Calculated properties

crystal; space group; case; functional; remark; result; experimental value
Cu3Ag4; I4/mmm; -; r2SCAN; -; "first-neighbor distance r(Cu–Cu) 2.46 Å; closest Cu–Ag contact distance 2.69 Å"; -
Zn4In3GaAs4Te4; P1; (010) surface; r²SCAN+rVV10; -; surface energy per unit area 0.55 J m⁻²; -
CuAlS2; Pm; at 0.5 GPa; MACE-MPA-0+D3(BJ) (machine-learned potential); -; lowest optical phonon frequency at Γ (imaginary shown as negative) 115.5 1/cm; -
C7H3NO4Pb; P21/c; -; r²SCAN+rVV10; -; "hole effective mass along c 2.5 m0; hole eff. mass (b direction) 4.6 m0; m*_h,a 18 m0"; -
Sn5S2Te3; Cm; biaxial ε_∥ = +1%, (001) plane; r2SCAN; -; calculated E_g (direct) 0.356 eV; -
LiAlSi2O6; C2/c; Li-site Ni, growth conditions most conducive to defect formation; r²SCAN with HSE06 band edges; further charges may be stable; "defect formation energy at the valence band maximum (q = +3) -2.35 eV; defect formation energy at the valence band maximum (q = +2) -2.99 eV; defect formation energy at the valence band maximum (q = +1) -2.69 eV; defect formation energy at the valence band maximum (q = 0) 1.87 eV; defect formation energy at the valence band maximum (q = -1) 8.00 eV; defect formation energy at the valence band maximum (q = -2) 14.46 eV"; -
ThHfN2Se; P21/m; -; r2SCAN; -; "formation energy relative to the convex hull 44 meV/atom; energy of cohesion 6.89 eV/atom; theoretical density 8.43 g/cc; SOC-corrected formation energy -2.003 eV/atom"; -
Zr2TiZn3; P4/mmm; -; r2SCAN; -; "elastic shear modulus 54.6 GPa; elastic modulus (E) 142 GPa; transverse contraction ratio 0.30; theoretical density 6.83 g/cc; bulk modulus of elasticity 117 GPa; A_U 1.7"; -
Ba2LaCoO6; Fm-3m; -; PBEsol+DMFT; -; "long-time d-shell moment in the paramagnet (maximum over sites) 1.946 μ_B; largest instantaneous d-shell moment m_inst 2.309 μ_B"; -
Sr2Fe2O5; Ima2; -; HSE06; -; calculated minimum direct energy gap 3.30 eV; Sr2Fe2O5 (Ima2): band gap 2.0 eV (film, optical transmission edge)
ZnInAlS4; I-4; -1.5% biaxial strain in the (100) plane; r²SCAN+D3(BJ)-ATM; -; "average electronic part of the relative permittivity 5.148; n_∞ (orientational average) 2.269"; -
CuIn4AlSe8; P-42m; -; r²SCAN+rVV10; -; "vibrational contribution to the free energy at 50 K 26 meV/atom; vibrational contribution to the free energy at 100 K 21 meV/atom; vibrational contribution to the free energy at 200 K -4 meV/atom; vibrational contribution to the free energy at 298 K -39 meV/atom; vibrational contribution to the free energy at 600 K -190 meV/atom; vibrational contribution to the free energy at 1000 K -449 meV/atom"; -
InGa5As6; P3m1; -; r²SCANh; -; calculated electronic band gap 0.95 eV; -
LaPdAlGe2; I-4m2; -; r2SCAN; -; "reflectivity for light of wavelength 450 nm 52 %; reflectivity for light of wavelength 550 nm 51 %; reflectivity for light of wavelength 633 nm 48 %; reflectivity for light of wavelength 650 nm 49 %"; -
CuMoO3F2; P21/m; -; r²SCAN and HSE06; -; static dielectric constant ε_0 25.7; -
HfCuZn2; F-43m; -; r2SCAN; -; "L* value 75; a* coordinate in CIELAB color space 3; CIELAB b* 9; CIELAB chroma 9"; -